Within r2SCAN meta-GGA, La2MnPd4As3 (P-4m2) is found to have a bulk modulus of 109 GPa.
Within r2SCAN+D3(BJ), TiWMo2Se4Te4 (Cm) is found to have a density of 7.443 g/cm³, a mean distance to the nearest neighbour of 2.593 Å, a lattice constant a of 27.59 Å, a lattice constant b of 3.453 Å, a lattice constant c of 5.995 Å and a β of the conventional cell of 102.5 °.
A (10-1) slab of RbMn4O8 (C2/m) was studied in BEEF-vdW, on RPBE's structures, where its adsorption energy of H by BEEF-vdW equals -0.71 eV, its adsorption energy of O by BEEF-vdW equals 1.89 eV and its adsorption energy of H less that of O by BEEF-vdW equals -2.60 eV.
Within r2SCAN+rVV10, Rb3Cu2Cl7 (Ccce) is found to have a mean phonon frequency (Rb) of 72 cm-1, a mean phonon frequency (Cu) of 151 cm-1 and a mean phonon frequency (Cl) of 154 cm-1.
BaFe2(PO4)2 (P1) was studied in r2SCAN+U, where its mean on site force constant (Ba) equals 68 N/m, its mean on site force constant (Fe) equals 158 N/m, its mean on site force constant (P) equals 983 N/m and its mean on site force constant (O) equals 320 N/m.
Cs2VF6 (Cmcm) was studied in HSE06 hybrid DFT, where its calculated band gap equals 3.41 eV.
Within HSE06 hybrid DFT, an ultrathin sheet of Sb6STe8 (remark: doubtful) is found to have an ionization potential of 5.51 eV.
MnCu8Zn6 (R-3) was studied in r2SCAN meta-GGA, where its plasma frequency equals 5.99 eV, its rms Fermi velocity equals 7.80 ×10⁵ m/s, its resistivity times mean free path equals 11.3 ×10⁻¹⁶ Ω m², its lowest plasma frequency equals 5.52 eV, its highest plasma frequency equals 6.21 eV and its resistivity times mean free path along best axis equals 10.6 ×10⁻¹⁶ Ω m².
Within r2SCAN+rVV10, Cs3Pm2DySe6 (C2/m) (remark: 4f levels left out) is found to have an energy above hull of 3 meV/atom and a density of 5.55 g/cm³.
La2TaNbO8 (P2) (under +1.5% shear between [100] and [010]) was studied in DFT (PBEsol), where its calculated band gap equals 3.48 eV.
Cr3Si-type trimolybdenum silicide was studied in r2SCAN meta-GGA, where its formation energy equals -0.33 eV per atom. Experimentally, it has a formation enthalpy of -125 kJ/mol (at 298 K, by combustion calorimetry).
Within r2SCAN+rVV10 with HSE06 band edges, Li(Be) in Cu2BeSiTe4 (I-42m) is found to have a transition level above valence band (0/-1) of 0.04 eV and a transition level below conduction band (0/-1) of 0.78 eV.
Within GW (G₀W₀@r2SCAN), thallium pyrovanadate (Tl4V2O7) (P-3m1) is found to have a calculated band gap of 4.07 eV.
Within r2SCAN meta-GGA, Ti6GaSn (Pm-3) is found to have a mean Bader basin volume (Ti) of 14.5 Å³, a mean Bader basin volume (Ga) of 24.1 Å³ and a mean Bader basin volume (Sn) of 28.4 Å³.
Within r2SCAN meta-GGA, YF3 (P-3c1) is found to have an electron Frohlich coupling of 14.2, a hole Frohlich coupling of 9.11 and a mean longitudinal polar phonon of 56 meV.
Within DFT (PBEsol), CaPb2Br5Cl (Cm) is found to have a lowest optical phonon at the zone centre (negative if imaginary) of 27.69 cm⁻¹, a mean electronic relative permittivity of 4.362 and a long-wavelength refractive index (mean over directions) of 2.088.
Within BEEF-vdW, a neutral Pd-on-Bi antisite (site 3 of 3) in Sr2Pd3AgBi4 (P-4m2) (30-atom cell) is found to have a density of states within about 0.4 eV of the Fermi level of 0.508 states/eV per atom.
Electrons in D022 TaAl3 (I4/mmm) was studied in HSE06 with spin–orbit coupling, where its highest power factor over relaxation time (300 K) equals 1.9 ×10¹⁰ W/(m K² s), its highest power factor over relaxation time (600 K) equals 3.7 ×10¹⁰ W/(m K² s) and its highest power factor over relaxation time (900 K) equals 11 ×10¹⁰ W/(m K² s).
Within r2SCAN+rVV10, CsKCd2As2 (P4mm) is found to have a volume of 29.5 Å³ per atom.
Ba2In3GaAl4 (P-4m2) was studied in r2SCAN meta-GGA, where its mean Bader charge (Ba) equals 1.22 e, its mean Bader charge (In) equals -1.06 e, its mean Bader charge (Ga) equals -0.81 e and its mean Bader charge (Al) equals 0.39 e.
V(Te)^0 (site 1 of 3) in Ti2MnTe6 (P-3m1) (36-atom supercell) was studied in r2SCAN+rVV10, where its mean outward shift of the defect site's first shell of neighbours equals 0.186 Å and its largest shift of a host atom equals 0.308 Å.
O vacancy in Pb5O4(SO4) (P21/c) (site 4e at 0.14 0.67 0.21, in the growth that favours it most) was studied in r2SCAN with HSE06 band edges (remark: further charges may be stable), where its formation energy with Fermi level at valence band top (charge +2) equals -2.70 eV, its formation energy with Fermi level at valence band top (charge +1) equals -0.51 eV and its formation energy with Fermi level at valence band top (charge 0) equals 1.59 eV.
FrCuCm2S4 (Cmcm) was studied in r2SCAN+rVV10 shifted to the HSE06 gap, where its calculated onset above band gap equals 0.74 eV, its onset of direct absorption at 10 per μm equals 3.11 eV, its direct absorption at 589 nm equals 0.51 per μm and its efficiency of an ideal solar cell 0.5 μm thick by direct absorption equals 12.9 %.
Within r2SCAN+rVV10, amorphous GeSiTeSe (atomic ratio Ge:Si:Te:Se = 15:21:56:8) (remark: a learned potential made the glass) is found to have a harmonic heat capacity (100 K) of 0.182 J/(g K), a harmonic heat capacity (150 K) of 0.213 J/(g K), a harmonic heat capacity (200 K) of 0.230 J/(g K), a harmonic heat capacity (250 K) of 0.241 J/(g K), a harmonic heat capacity (300 K) of 0.247 J/(g K) and a harmonic heat capacity (400 K) of 0.254 J/(g K).
Al(i) in Ba3Al2F12 (Pnnm) (under the most favorable growth conditions for the defect) was studied in r2SCAN with HSE06 band edges, where its formation energy with Fermi level at valence band top (charge +3) equals -12.82 eV, its formation energy with Fermi level at valence band top (charge +2) equals -7.70 eV, its formation energy with Fermi level at valence band top (charge +1) equals -1.81 eV, its formation energy with Fermi level at valence band top (charge 0) equals 5.82 eV, its formation energy with Fermi level at valence band top (charge -1) equals 13.57 eV and its formation energy with Fermi level at valence band top (charge -2) equals 21.70 eV.
δ-GeS2 (I41/acd) was studied in r2SCAN+rVV10 shifted to the HSE06 gap, where its onset of direct absorption at 1 per μm equals 3.59 eV, its calculated onset above band gap equals 0.24 eV, its onset of direct absorption at 10 per μm equals 3.93 eV, its direct absorption at 589 nm equals 0.00 per μm and its efficiency of an ideal solar cell 0.5 μm thick by direct absorption equals 0.9 %.
Within r2SCAN meta-GGA, CaScMg2Pd4 (R-3m) is found to have a nearest neighbours (Sc–Pd) of 2.69 Å, a nearest neighbours (Mg–Pd) of 2.76 Å and a nearest neighbours (Ca–Pd) of 2.92 Å.
LaTc2Si2 (Imma) was studied in r2SCAN meta-GGA, where its density equals 7.08 g/cm³, its energy above competing phases equals 2 meV/atom, its cohesive energy equals 5.80 eV/atom and its states at Fermi level equals 0.40 per eV per atom.
Within r2SCAN meta-GGA, clinopyroxene NaInGe2O6 is found to have a field gradient Vzz (Na) of 1.09 ×10²¹ V/m², a field gradient's asymmetry (Na) of 0.02, a quadrupole coupling size (Na) of 2.75 MHz, a highest NQR line (Na) of 1.37 MHz, a field gradient Vzz (In) of -16.1 ×10²¹ V/m² and a field gradient's asymmetry (In) of 0.13.
Cu2BeGeTe4 (I-4) was studied in r2SCAN+rVV10, where its rms displacement at 298 K (Te, c) equals 0.096 Å and its rms displacement at 298 K (Te, perpendicular to c) equals 0.096 Å.
V(S)^0 (site 2 of 3) in In2Ga2S5Se (C2) (30 atoms per supercell, pure elements as reference) was studied in DFT (PBEsol), where its formation energy equals 2.59 eV.
Within r2SCAN+rVV10, SiAs4Te7 (P-3m1) is found to have a states at Fermi level with spin-orbit coupling of 0.02 per eV per atom.